Calculated properties

Q: What does PET-OMat-S (machine-learned potential) give for cubic potassium metatantalate (at 5 GPa)?
A: The directionally averaged lattice thermal conductivity κ_L at 300 K is 16.56 W/m·K and the mean phonon thermal conductivity κ_ph at 300 K, excluding phonon-isotope scattering is 16.67 W/m·K.
Experimentally, KTaO3 (Pm-3m) at ambient pressure has a thermal conductivity of 13.1 W/(m K) (300 K).

Q: What does PET-OMAD-S (machine-learned potential) give for MgAl2O4 spinel in Fd-3m?
A: The directionally averaged lattice thermal conductivity κ_L at 300 K is 30.62 W/m·K and the mean phonon thermal conductivity κ_ph at 300 K, excluding phonon-isotope scattering is 31.01 W/m·K.
When it is measured, the thermal conductivity is 0.15 W/(cm K) (spinel, single crystal, 298 K).